{"formula": "tetragonal urea (CH4N2O)", "case": "at a pressure of 6 GPa", "xc": "CHGNet 0.3.0+D3(BJ) (machine-learned potential)", "remark": "without LO-TO splitting", "ω_max(Γ) [cm⁻¹]": 3443, "observed": "CH4N2O (P-421m): highest zone-centre phonon = 3453 cm⁻¹ (film, FTIR transmission)"}
{"formula": "CoCuMnSn", "sg": "#225", "case": "random solid solution", "xc": "DFT (r2SCAN)", "average magnitude of the local Co spin moment (atomic spheres) [Bohr magnetons]": 1.47, "average magnitude of the local Mn spin moment (atomic spheres) [Bohr magnetons]": 3.74}
{"formula": "PbSn2HgSe4", "sg": "Cmmm", "xc": "hybrid DFT (HSE06)", "remark": "doubtful: it includes the strain energy of another functional's geometry", "ΔE vs. P2/m order [meV/atom]": -4.659}
{"formula": "Ho6WO12", "sg": "#148", "xc": "DFT (r2SCAN)", "density ρ [g/cm^3]": 9.00, "formation energy ΔEcp relative to the most competing phases [meV/atom]": -16}
{"formula": "Cd2SnSiP4", "sg": "#82", "xc": "DFT (r2SCAN)", "ΔHf [eV atom⁻¹]": -0.2}
{"formula": "CaGe(PO4)2", "sg": "C2/m", "case": "(001) surface, ending in half a plane of Ca over O", "xc": "DFT (r2SCAN)", "empty surface state depth below EC [eV]": 0.60, "scalar surface stress ½ Tr f (positive if tensile) [N/m]": -0.4}
{"formula": "CsAgCl3", "sg": "#139", "case": "conduction electrons", "xc": "r2SCAN + SOC", "remark": "The undoped crystal's own electrons and holes change the coefficient by 10 μV/K or more up to 10²¹ per cm³ at 300 K, up to 10²¹ at 600 K and up to 10²¹ at 900 K, and the second set's often at heavier doping and lower temperature too. Those values hang on the overlap, and on giving electrons and holes the same relaxation time. r2SCAN can close a real gap. HSE06 gives these bands no gap", "thermopower S with 1e+18 carriers/cm³ at 600 K [μV/K]": -15, "thermopower S with 1e+19 carriers/cm³ at 600 K [μV/K]": -15, "thermopower S with 1e+20 carriers/cm³ at 600 K [μV/K]": -16, "thermopower S with 1e+21 carriers/cm³ at 600 K [μV/K]": -15}
{"formula": "Fr2LiMoF6", "sg": "Fm-3m", "xc": "r2SCAN+U", "atomic volume [A^3/atom]": 17}
{"formula": "Al2PSb", "sg": "Pmc21", "case": "at 6 GPa", "xc": "DFT (PBEsol)", "lowest zone-center optical phonon frequency (negative if imaginary) [cm⁻¹]": 38.38, "average lattice thermal conductivity at 300 K [W m⁻¹ K⁻¹]": 16.04, "orientation-averaged phonon thermal conductivity at 300 K for isotopically pure material [W m⁻¹ K⁻¹]": 16.20}
{"formula": "BaSb2O6 (barium antimonate)", "sg": "#70", "xc": "DFT (r2SCAN)", "remark": "without LO-TO splitting", "ω_max(Γ) [cm⁻¹]": 702}
{"formula": "chalcopyrite CdGeAs2", "sg": "I-42d", "xc": "hybrid DFT (HSE06)", "atomic volume [A^3/atom]": 25}
{"formula": "zinc silicate phase II", "case": "at a pressure of 5 GPa", "xc": "HLE17", "computed bandgap energy [eV]": 4.3, "observed": "Zn2SiO4 (willemite, R-3) at ambient pressure: band gap = 5.4 eV"}
{"formula": "pyrite-type zinc diselenide", "sg": "#205", "xc": "DFT (r2SCAN)", "formation energy relative to the convex hull [meV/atom]": 135, "cohesive energy (E_coh) [eV atom⁻¹]": 2.61, "density ρ [g/cm^3]": 5.91}
{"formula": "tetragonal CsAuBr3 perovskite", "sg": "I4/mmm", "xc": "BEEF-vdW", "ΔHf [eV atom⁻¹]": -0.9}
{"formula": "BaAgScSe3", "sg": "#11", "case": "Vac_Sc", "xc": "r2SCAN+rVV10 with HSE06 band edges", "unpaired electron number in the q = -2 state": 1, "unpaired electron number in the q = -3 state": 0.00}
{"formula": "zinc-blende gallium antimonide", "sg": "#216", "case": "Be_Ga-Be_Ga pair", "xc": "hybrid DFT (HSE06)", "remark": "shallow levels aren't counted", "sole stable charge state q [e]": -2}